When TiCu4Al (space group Cmmm) is calculated with r²SCAN, the Ti 3d electron count per atom (filled states) is 3.1, the Ti 3d-band center vs. E_F (occupied states) is -2.44 eV, the Cu 3d electron count per atom (filled states) is 9.7, the Cu 3d-band center vs. E_F (occupied states) is -3.85 eV, the Al 3p electron count per atom (filled states) is 2.9 and the Al 3p-band center vs. E_F (occupied states) is -4.09 eV.

When PuS2I2 (space group C2/m) is calculated with r2SCAN+rVV10 shifted to the HSE06 gap, the index of refraction along b at a wavelength of 589 nm is 2.00, the n (λ = 589 nm, E at 35° to a) is 2.23 and the refractive index n for 589 nm light polarised at 15° to the c axis is 2.65.

We ran r2SCAN+rVV10 with HSE06 band edges on an I_{Se} center in Te2Se (space group P6_3mc) and found that its (+1/0) defect level above the top of the valence band is 0.80 eV and its (+1/0) defect level below the bottom of the conduction band is 0.00 eV.

Experimentally, Ni (Fm-3m) has a volume of 10.94 Å³/atom (293 K, diffraction). When Ni (space group Fm-3m) is calculated with r²SCAN, the average volume per atom is 11 Å3/atom.

When conduction electrons in RbBe2(BO3)F2 (space group R-3c) is calculated with r2SCAN + SOC, the (S²σ/τ)_max at T = 300 K is 3.1 ×10¹⁰ W/(m K² s), the (S²σ/τ)_max at T = 600 K is 9.5 ×10¹⁰ W/(m K² s) and the (S²σ/τ)_max at T = 900 K is 17 ×10¹⁰ W/(m K² s).

We ran r²SCAN on LaY2Ru2 (space group P4/mbm) and found that its density of electronic states at ε_F is 0.46 per eV per atom.

When chalcopyrite CuAlSe2 is calculated with B3LYP, the magnetic moment is 0.0 μB per atom.

We ran r²SCAN on Na4Pu3VS8 (space group R-3m) and found that its average volume per atom is 22 Å3/atom.